Calculated properties

* calcium monoaluminate-II, Si-on-Al substitution, 4e site (0.23, 0.06, 0.37): DD-RSH-CAM ε(+/-) − Ev 7.98 eV, Ec − ε(+/-) 0.56 eV
* tetragonal yttrium oxide fluoride: r²SCAN formation energy from the elements -4.1 eV/atom [lab value: YOF (R-3m): formation enthalpy -1235 kJ/mol (powder, 298 K, oxide melt drop solution calorimetry)]
* spinel zinc aluminum sulfide, electrons in the conduction band: r²SCAN+SOC thermopower S with 1e+18 carriers/cm³ at 600 K -579 uV/K, thermopower S with 1e+19 carriers/cm³ at 600 K -382 uV/K, thermopower S with 1e+20 carriers/cm³ at 600 K -196 uV/K, thermopower S with 1e+21 carriers/cm³ at 600 K -67 uV/K
* Si3As4 (P63/m): HSE atomic volume 25 A^3/atom
* LiPaZrSe4 (Imma): r²SCAN+rVV10 ρ × λ (worst axis) 144 ×10⁻¹⁶ Ω m², degree of spin polarization of the current 75 %
* TaSe2 (R-3m), sheet, 3 layers: r²SCAN+D3(BJ) energy of cleavage 0.5 J/m2
* CrFe5Co6 (Immm): r²SCAN+SOC MAE per unit volume 0.074 MJ/m³, MCA energy 0.0053 meV per magnetic atom, magnetic anisotropy field HK 0.080 T, magnetic hardness parameter √(K/(μ₀M_s²)) 0.13, theoretical maximum energy product 143 kJ/m³, μ₀M_spin 2.34 T
* Ag2MgTiS4 (I-4): r²SCAN stiffness matrix element C16 0.5 GPa
* Li2RuO3 (C2/c): HSE calculated minimum direct band gap 1.77 eV [lab value: Li2RuO3 (monoclinic dimerized honeycomb (valence bond crystal), P21/m): band gap 0.11 eV (single crystal, 300 K, infrared reflectance with Tauc-Lorentz fit)]
* Cs2Pu2O7 (C2/m): r²SCAN E above hull 0.0 meV per atom, cohesive energy Ec 5.12 eV/atom, ρ 6.81 g/cc
* La3ScO6 (Cmc21): HSE calculated bandgap energy 5.4 eV
* MnAsO4·H2O (C2/c): r²SCAN+U stiffness matrix element C11 125 GPa, stiffness matrix element C12 67.2 GPa, stiffness matrix element C13 38.5 GPa, stiffness matrix element C22 111 GPa, stiffness matrix element C23 34.6 GPa, stiffness matrix element C33 91.7 GPa
* alpha-lead difluoride (Pnma): r²SCAN+SOC r2SCAN band gap with spin-orbit coupling 4.39 eV [lab value: PbF2 (cubic, Fm-3m): band gap 5.0 eV]
* Cr4SbSe8 (R-3m): r²SCAN plasma frequency ωp 1.37 eV, root-mean-square Fermi velocity 1.98 ×10⁵ m/s, resistivity–mean free path product (ρλ) 60.6 ×10⁻¹⁶ Ω m², smallest principal plasma frequency 0.89 eV, largest principal plasma frequency 1.55 eV, best-axis ρλ 47.3 ×10⁻¹⁶ Ω m²
* ZrSi2/Si(110) contact, with segregated Te: r²SCAN interface energy 1.27 J/m2
* CsRh5S8 (C2/m): r²SCAN closest Rh–S contact distance 2.31 Å, closest Cs–S contact distance 3.42 Å